Simulation summary

| crystal | space group | case | functional | remark | result | observed |
|---|---|---|---|---|---|---|
| hexagonal close-packed Ru | - | uniaxial strain ε = -0.75% along [11-20] | GFN1-xTB (tight binding) | - | volume 14.0 Å³ per atom | unstrained Ru (P63/mmc): volume = 13.57 Å³/atom (diffraction) |
| trigonal GeO₂ | P3₁21 | diffusion of interstitial Br, α-quartz, 1+ charge state | HSE06 | - | migration barrier (along [0 0 1]) 1.00 eV | - |
| orthorhombic KThP₃O₁₀ | P2₁2₁2₁ | - | r2SCAN shifted to the HSE06 gap | - | refractive index at long wavelengths 1.62; electronic permittivity 2.64; refractive index at 589 nm 1.64; birefringence at long wavelengths 0.016; birefringence at 589 nm 0.017; Abbe number 72 | - |
| chalcopyrite BeGeAs₂ | - | - | HSE06 | - | calculated band gap 1.28 eV | - |
| trigonal Ti₅Cu₃Ru₂ | P3m1 | - | r2SCAN | - | density 7.041 g/cm³; mean distance to the nearest neighbour 2.618 Å; lattice constant a 2.844 Å; lattice constant c 21.28 Å; mean distance from the Ru site to its 12 nearest neighbours 2.716 Å | - |
| trigonal YCu₂InO₄ | P-3m1 | - | r2SCAN with spin–orbit coupling | The undoped crystal's own electrons and holes change the coefficient by 10 μV/K or more up to 10¹⁸ per cm³ at 600 K and up to 10¹⁹ at 900 K, and the second set's often at heavier doping and lower temperature too. Those values, of which some even have their sign reversed, hang on the gap, and on giving electrons and holes the same relaxation time. r2SCAN usually makes a gap too narrow. HSE06 gives these bands a gap of 1.89 eV | undoped conductivity over relaxation time (600 K) 0.0028 ×10¹⁸ per Ω m s; undoped conductivity over relaxation time (900 K) 0.084 ×10¹⁸ per Ω m s | - |
| monoclinic Zr₃CoAu | C2/m | - | r2SCAN | - | absorption of a small sphere in water (400 to 700 nm) 15 μm²/μm³; absorption of a small sphere in water (700 to 1350 nm) 3.9 μm²/μm³ | - |
| tetragonal YbPd₂As₂ | I4/mmm | - | r2SCAN | - | reflectance (450 nm) 43 %; reflectance (550 nm) 48 %; reflectance (633 nm) 49 %; reflectance (650 nm) 48 % | - |